[hybrid DFT (HSE06)] PdCl2 (Imma, no. 74): calculated energy gap = 1.07 eV
[DFT (r2SCAN)] KAlBr4 (I41/a, no. 88): highest Γ-point phonon frequency without LO–TO splitting = 397 cm^-1, position of the strongest Raman peak between 120 and 400 cm⁻¹ = 205 cm^-1, dS/dΩ of the strongest Raman line within 120–400 cm⁻¹ = 111.5 10⁻⁹ per cm and steradian, Raman efficiency summed over all non-longitudinal modes between 120 and 400 cm⁻¹ = 128.6 10⁻⁹ per cm and steradian, integrated intensity of the strongest Raman peak between 120 and 400 cm⁻¹ relative to the whole spectrum = 46 %
[PET-OMAD-S (machine-learned potential)] antiperovskite Ca3NSb, -2% biaxial strain parallel to (111): V/N = 21.4 Å³/atom; vs expt.: unstrained Ca3NSb (Pm-3m): volume = 22.87 Å³/atom (diffraction)
[PET-MAD-S 1.6 (machine-learned potential)] GaAl2BN4 (I-42m, no. 121) (remark: without LO-TO splitting): maximum zone-center phonon frequency (no LO-TO splitting) = 797 cm^-1
[r2SCAN+rVV10] AgBi2 (I4/mcm, no. 140): maximum plasma frequency = 4.99 eV, ratio of the highest to the intermediate plasma energy ħω_p = 1.0
[PET-OMat-S (machine-learned potential)] AlBN2 (Pmc21, no. 26): κ_l,avg (300 K) = 51.92 W/(m K), isotopically pure lattice thermal conductivity κ_pure at room temperature, averaged over x, y and z = 52.72 W/(m K)
[r2SCAN+rVV10] SnSiO4 (Cmcm, no. 63): formation energy = -2.39 eV/atom
[DFT (r2SCAN)] YScIn2N4 (Pmm2, no. 25): lattice constant a = 3.332 Å, cell parameter along the b axis = 4.723 Å, c lattice constant = 6.549 Å
[r2SCAN+rVV10] KNa2Ni2N2 (Immm, no. 71): formation energy = -0.16 eV/atom
[PBE+D3(BJ)] MgCuClBr3 (Cm, no. 8), 2D sheet, 2L: cleavage energy E_cl = 0.23 J/m^2
[r2SCAN+rVV10 with independent particles and G0W0's gap] LiSrP (P4/nmm), gap: G0W0, wavelength: 589, thickness: 100: variation of the optical absorption onset with polarisation = 0.46 eV, linear absorption coefficient at a wavelength of 589 nm = 6.40 per μm, theoretical maximum solar cell efficiency for a film 100 nm thick = 16.9 %, IPA optical dielectric constant = 6.67
[PBEsol with the coupling to phonons] Pd2PtAg (Cmmm, no. 65): Sommerfeld constant γ = 12.09 mJ/(mol K²)
[DFT (r2SCAN)] Na3TlBr4 (Pm-3m, no. 221): mass density = 4.05 g/cc, decomposition energy (negative if stable) = 57 meV atom⁻¹, cohesive energy E_c = 2.87 eV/atom
[r2SCAN+U] Zr8Mo4O15(O2)(PO4)8 (P1, no. 1): mass density = 3.14 g/cc, decomposition energy (negative if stable) = 17 meV atom⁻¹
[r2SCAN, averaged at 300 K] sulvanite-type Cu3VSe4: avg. m_h* = 0.76 m₀
[derived from harmonic phonons (r2SCAN+U, with PBEsol+U's Born charges)] α-Fe2O3 (R-3c): r2SCAN+U lattice heat capacity per unit volume at 298 K in the harmonic approximation = 3.13 MJ/(m³·K)
[DFT (PBEsol)] γ-CuBr (F-43m, no. 216), pressure: 2 GPa: lattice constant a = 5.527 Å, mass density = 5.643 g/cc, mean NN distance = 2.393 Å, smallest first-neighbour distance of copper = 2.393 Å, maximum distance from Cu to its first-shell neighbors = 2.393 Å, (V − V_0)/V_0 = -3.259 %; vs expt.: CuBr (F-43m) at ambient pressure: density = 5.05 g/cm³; CuBr (sphalerite, F-43m) at ambient pressure: a = 5.692 Å (300 K)
[hybrid DFT (HSE06)] MgNH (P4/nmm, no. 129): calculated minimum vertical gap between the valence and conduction bands = 3.21 eV
[DFT (r2SCAN)] TiVMn (Cmcm, no. 63): V/N = 14.4 Å³/atom
[DFT (PBEsol)] MnFePtCo (P4mm, no. 99), -2.4% biaxial strain parallel to (100) (remark: doubtful): magnetic moment = 0.00 μB per atom
[PET-OMAD-S+D3(BJ) (machine-learned potential)] B2AsSb (P-4m2, no. 115): V/N = 15.2 Å³/atom
[PET-OMAD-S (machine-learned potential)] InGa2As3 (P3m1, no. 156), pressure: 1.5 GPa: V/N = 24.0 Å³/atom
[DFT (PBE)] MgCdTe2 (I-42d): magnetic moment = 0.00 μB per atom
[hybrid DFT (HSE06)] KNaLu2Te4 (R-3m, no. 166): calculated energy gap = 1.94 eV